Calculated properties

At the SCAN+rVV10 level, In5Se8 [I-4m2] (remark: doubtful: the cells may differ in a second way, such as a distortion that only some of them made, so their differences needn't come from the stated change) shows a mean density of states in a window of roughly ±0.4 eV centred on EF of 0.633 states/eV per atom.
At the r2SCAN+rVV10 level, CaZnInBr5 [C2/c] shows an energy above the ground-state hull of 34 meV/atom, a cohesion energy of 3.14 eV atom⁻¹ and a D_calc of 3.94 g cm⁻³.
At the PBEsol+D3(BJ) level, NaSrAs [F-43m] shows a mean atomic volume of 29 Å³ per atom. Measurements on NaSrAs (P-62m) find a volume of 27.04 Å³/atom (diffraction).
At the r²SCAN level, La4PdAg [P4/mcc] shows a B0 of 43 GPa.
At the r2SCAN+D3(BJ) level, Cs2RbAlCl6 [Fm-3m] (remark: without LO-TO splitting) shows a highest-frequency Γ mode without LO–TO splitting of 348 cm⁻¹.
According to r2SCAN+rVV10, C11H15N3O6 [P-1] has a number of electrons in occupied 2p states per N atom of 2.9 and a nitrogen 2p band centre (filled states only, valence band top at zero) of -5.41 eV.
At the r2SCAN with HSE06 band edges level, Al substituting for Si (Al_{Si}) in La2Si2O7 [P1] (position 1a, x/a = 0.58, y/b = 0.44, z/c = 0.36) shows a (0/-1) defect level above the top of the valence band of 1.32 eV and a (0/-1) defect level below the bottom of the conduction band of 4.84 eV.
At the Boltzmann equation in r2SCAN level, Ga2GeSe [I-42d] shows a fraction of the phonon thermal conductivity carried by interband tunneling at room temperature (r2SCAN BTE) of 1.92 %, a κL anisotropy (max/min) at room temperature from the r²SCAN phonon BTE of 1.03, a minimum principal component of κph(300 K) from the BTE at the r²SCAN level of 9.65 W m-1 K-1, a r2SCAN BTE mode-averaged phonon linewidth normalized by frequency at room temperature of 1.15 % and a direction-averaged lattice contribution to the thermal conductivity at room temperature from Boltzmann transport theory at the r2SCAN level of 9.83 W m-1 K-1.
At the r²SCAN level, Y8C3NS4 [R-3m] shows a ħω_max of 64 meV.
According to r²SCAN, Rh4Ni [I4/m] (at p = 5 GPa) has a lowest optical-branch frequency at the BZ center (negative for an imaginary mode) of 161.6 cm⁻¹.
At the r2SCAN with HSE06's shift level, a-Sb–Te–Se (32 at.% Sb, 62 at.% Te and 6 at.% Se) (remark: a learned potential made the glass; this method failed a lab check: Tauc gap, between like materials) shows a computed Tauc gap of 0.680 eV.
At the r2SCAN + spin-orbit coupling level, conduction electrons in Cu3NbSe2S2 [Cmm2] shows a highest power factor normalised by the relaxation time at room temperature of 14 ×10¹⁰ W/(m K² s), a highest power factor normalised by the relaxation time at 600 K of 32 ×10¹⁰ W/(m K² s) and a highest power factor normalised by the relaxation time at 900 K of 41 ×10¹⁰ W/(m K² s).